Computed values

DFT (r2SCAN) predicts that the (101) surface of SrCaZn2F8 (space group I-4) (ending in SrF over F, from the bulk band edges) has a VBM depth below vacuum of 7.0 eV. DFT (r2SCAN) predicts that the Lu$_{2}$O$_{5}$Zr (100) surface (space group C2/m, monoclinic) has a VBM depth below vacuum of 5.8 eV. DFT (r2SCAN) gives the (11-1) surface of Sr2IrTaO6 (space group C2/m) a VBM depth below vacuum of 2.8 eV. hybrid DFT (HSE06) predicts that the cupric thiocyanate (001) surface (space group P$\bar{1}$, triclinic) (S-terminated, with C beneath, from the bulk band edges) has a VBM depth below vacuum of 7.0 eV. hybrid DFT (HSE06) gives the hexagonal gadolinium indate (21$\bar{3}$0) surface (terminated by In$_{0.5}$O (out of GdInO$_{3}$), with half a layer of O, GdIn$_{0.5}$O (out of GdInO), half a layer of O and GdInO$_{3}$ beneath, from the bulk band edges) a VBM depth below vacuum of 6.4 eV. DFT (r2SCAN) predicts that the Cu$_{3}$Nb$_{2}$O$_{8}$ (001) surface (space group P$\bar{1}$, triclinic) (t$_{film}$ = 17.3 Å) (remark: not the ground state) has a VBM depth below vacuum of 7.5 eV. DFT (r2SCAN) gives the (110) surface of half-Heusler TaCoSn (space group F-43m) (ending in TaCoSn over TaCoSn, from the bulk band edges) a VBM depth below vacuum of 4.9 eV. N12 predicts that a two-dimensional structure of zirconium(IV) sulfide (space group R$\bar{3}$m, rhombohedral) (number of layers: 5) has a VBM depth below vacuum of 6.3 eV. Experimentally, ZrS2 (P-3m1) has a surface ionisation energy of 6.9 eV (single crystal, (001) face, photoemission threshold). DFT (r2SCAN) predicts that the BLiTe$_{2}$ (110) surface (space group I$\bar{4}$2d, tetragonal) has a VBM depth below vacuum of 5.2 eV. r2SCAN+rVV10 gives the AsAuCu$_{2}$S$_{4}$ (101) surface (space group I$\bar{4}$2m, tetragonal) a VBM depth below vacuum of 5.3 eV. DFT (r2SCAN) predicts that the (10-1) surface of M'-LuTaO4 (space group P2/c) (ending in O over LuTaO2, from the bulk band edges) has a VBM depth below vacuum of 7.5 eV. hybrid DFT (HSE06) gives the Ba$_{3}$N$_{8}$O$_{6}$P$_{6}$ (0001) surface (space group P$\bar{3}$, trigonal) (terminated by half a layer of Ba, with Ba and 3 O beneath, from the bulk band edges) a VBM depth below vacuum of 3.8 eV.